DFT results

Mg$_{4}$Y$_{3}$S$_{8}$ in C2/m, no. 12 by r2SCAN meta-GGA → reflectance (450 nm) 17 %, reflectance (550 nm) 15 %, reflectance (633 nm) 12 %, reflectance (650 nm) 11 %
Ba₂SrRhO₆ in C2/m, (001) surface, top layer a half-occupied layer of Sr, then O, from the bulk band edges by HSE06 hybrid DFT → surface ionization energy 3.49 eV
ScZnKTe$_{3}$ in Cmcm, no. 63 by r2SCAN meta-GGA → magnetic moment 0.00 μB/atom
Be$_{3}$ZnSe$_{4}$ in P$\bar{4}$3m, no. 215, Va$_\text{Be}$ by r2SCAN with HSE06 band edges → zero phonon line (electron capture at charge -1) 2.32 eV, relaxation energy (electron capture at charge -1) 0.29 eV, mean phonon energy (electron capture at charge -1) 47 meV, lower bound on the Huang Rhys factor (electron capture at charge -1) 6.2, classical barrier to nonradiative capture (electron capture at charge -1) 3.51 eV, emission peak if radiative (electron capture at charge -1) 2.03 eV
YbCs$_{2}$Cl$_{4}$ in I4/mmm, no. 139, hole carriers by r2SCAN+SOC (remark: The undoped crystal's own electrons and holes change the coefficient by 10 μV/K or more up to 10¹⁹ per cm³ at 300 K, up to 10²¹ at 600 K and up to 10²¹ at 900 K, and the second set's often at heavier doping and lower temperature too. Those values, of which some even have their sign reversed, hang on the gap, and on giving electrons and holes the same relaxation time. r2SCAN usually makes a gap too narrow; The holes are so heavy that they may hop rather than move in bands, which the calculation assumes) → Seebeck coefficient at 600 K (doping 1e+18 per cm³) -235 μV/K, Seebeck coefficient at 600 K (doping 1e+19 per cm³) -250 μV/K, Seebeck coefficient at 600 K (doping 1e+20 per cm³) -272 μV/K, Seebeck coefficient at 600 K (doping 1e+21 per cm³) 211 μV/K
V$_{2}$TaRbO$_{8}$ in Pnma, no. 62 by r2SCAN meta-GGA → hole mass (along b) 9.6 m_e, hole mass (along a) 11 m_e, hole mass (along c) 15 m_e
a-HfLaO$_{x}$N$_{y}$ (Hf:La = 54:46, O:N = 85:15) by r2SCAN with HSE06's shift (remark: a learned potential made the glass) → calculated Tauc gap 4.106 eV, refractive index at 633 nm 2.169
MgCoGe in P4/nmm, +1.5% biaxial strain in the (001) plane, other dimensions held by optPBE-vdW → lowest optical phonon at the zone centre (negative if imaginary) 130.3 cm⁻¹
InMg$_{2}$BiO$_{6}$ in R3, no. 146 by r2SCAN meta-GGA → largest longitudinal e 0.78 C/m², largest longitudinal d 3.2 pC/N, largest shear d 3.2 pC/N, size of hydrostatic d 3.8 pC/N, largest longitudinal g 25.5 mV m/N, largest thickness coupling k2 2.1 %
MoLuGe in Amm2, no. 38 by r2SCAN meta-GGA → formation energy -0.40 eV/atom
AgAsSe2 in R-3m by r2SCAN meta-GGA → volume 21.4 Å³/atom [expt.: volume = 22.54 Å³/atom (diffraction)]
Sc$_{5}$CsS$_{8}$ in C2/m, no. 12 by r2SCAN meta-GGA → highest phonon frequency 399 cm-1, highest longitudinal phonon frequency at gamma 399 cm-1, mean phonon frequency 215 cm-1, Debye temperature of the mean phonon frequency 412 K, widest phonon gap 0 cm-1, zero point energy 39.9 meV/atom
SrPd4CuIn2 in R-3m by r2SCAN meta-GGA → permittivity at 633 nm (ε1) -7.8, permittivity at 633 nm (ε2) 10
Mo$_{4}$GdNa$_{5}$O$_{16}$ in I4$_{1}$/a, no. 88 by r2SCAN meta-GGA → electrons per atom (filled shells, O 2p) 4.8, band centre from the valence band top (filled shells, O 2p) -1.81 eV
In$_{2}$BaO$_{4}$ in Pnma, no. 62, 300 K by r2SCAN meta-GGA → median free path (heat carriers) 35 nm, median speed (heat carriers) 2.7 km/s, median lifetime (heat carriers) 12 ps
RuO$_{2}$F$_{2}$ in P4$_{1}$2$_{1}$2, no. 92 by r2SCAN meta-GGA → interband ε2 (0.5 eV) 69, interband ε2 (0.75 eV) 35, interband ε2 (1 eV) 22, interband ε2 (1.25 eV) 12, interband ε2 (1.5 eV) 10, interband ε2 (2 eV) 6.0